First-principles data

strontium cadmium antimonide Sr<sub>2</sub>CdSb<sub>2</sub> (space group Cmc2<sub>1</sub>, orthorhombic), ε_[001] = -1%, uniaxial by revM11 -> computed smallest direct gap 5.157 eV
K2AgVS4 (space group Fddd) by revPBE -> atomic volume 29.7 Å³ per atom; vs expt.: volume 26.18 Å³/atom (diffraction)
scandium niobium nitride ScNbN<sub>2</sub> (space group P6<sub>3</sub>/mmc, hexagonal) by hybrid DFT (HSE06) -> computed E<sub>g</sub> (direct) 0.43 eV, computed E<sub>gap</sub> with SO coupling 0.37 eV, computed lowest direct bandgap including spin-orbit interaction 0.37 eV
lutetium niobium silicide LuNbSi (space group P4/nmm, tetragonal) by DFT (r2SCAN) -> ΔH<sub>f</sub> -0.69 eV atom⁻¹
Ca<sub>3</sub>C<sub>3</sub>Se (space group P1, triclinic) by hybrid DFT (HSE06) -> computed band gap E<sub>g</sub> 1.40 eV
zirconium tantalum silicide ZrTaSi (space group P4/nmm, tetragonal) by DFT-LDA -> average DOS within approximately ±0.4 eV of the Fermi level 0.497 states/eV per atom
C<sub>4</sub>H<sub>5</sub>N<sub>3</sub>O<sub>4</sub>S (space group P2<sub>1</sub>/c, monoclinic) by r²SCAN+rVV10 -> electron effective mass along a 1.7 mₑ, conduction-band effective mass normal to the (001) plane 41 mₑ
strontium neodymium copper sulfide SrNdCuS<sub>3</sub> (space group Pnma, orthorhombic), (101) surface, top layer Cu, then S and S, from the bulk band edges by DFT (r2SCAN) (remark: 4f levels left out) -> E<sub>vac</sub> − E<sub>CBM</sub> 4.31 eV
tin (100)/cubic gallium nitride (110) by r²SCAN+rVV10 with HSE06 band edges (remark: this method failed a lab check: a barrier's change between two metals on one substrate) -> n-type barrier height 0.82 eV, p-type barrier height 2.18 eV
erbium gallium sulfide Er<sub>3</sub>GaS<sub>6</sub> (space group Cmc2<sub>1</sub>, orthorhombic) by DFT (r2SCAN) -> constant-volume specific heat (Cv, 298 K) 0.298 kJ/(kg K)
intermetallic TiNb<sub>2</sub>Mn<sub>3</sub> (space group P4/mmm, tetragonal), +1% [100] uniaxial strain, lateral dimensions fixed by r²SCAN-L -> net magnetization 0.07 Bohr magnetons per atom
Zr2CS MAX phase (space group P63/mmc) by DFT (r2SCAN) -> phonon energy at which the cumulative resistivity at 77 K reaches 50% of its total 22 meV
1T-VCl<sub>2</sub> by r²SCAN+U+rVV10 -> conduction-band effective mass 6.20 mₑ
LiFeP<sub>2</sub>O<sub>7</sub> (space group C2, monoclinic) by r²SCAN+U -> V<sub>zz</sub> at the P nucleus 5.53 ×10²¹ V/m², P-site field-gradient asymmetry parameter 0.08
LaBiO<sub>2</sub>Br<sub>2</sub> (space group P4mm, tetragonal) by DFT (r2SCAN) -> density 6.879 g/cm3, average nearest-neighbour interatomic distance 2.649 Å, cell parameter a 4.035 Å, unit cell dimension c 8.002 Å, average first-shell bond length around the Br site 3.534 Å
ordered In$_{0.25}$Ga$_{0.25}$Al$_{0.5}$P (space group R3m) by AM05 -> ΔH<sub>f</sub> -0.40 eV atom⁻¹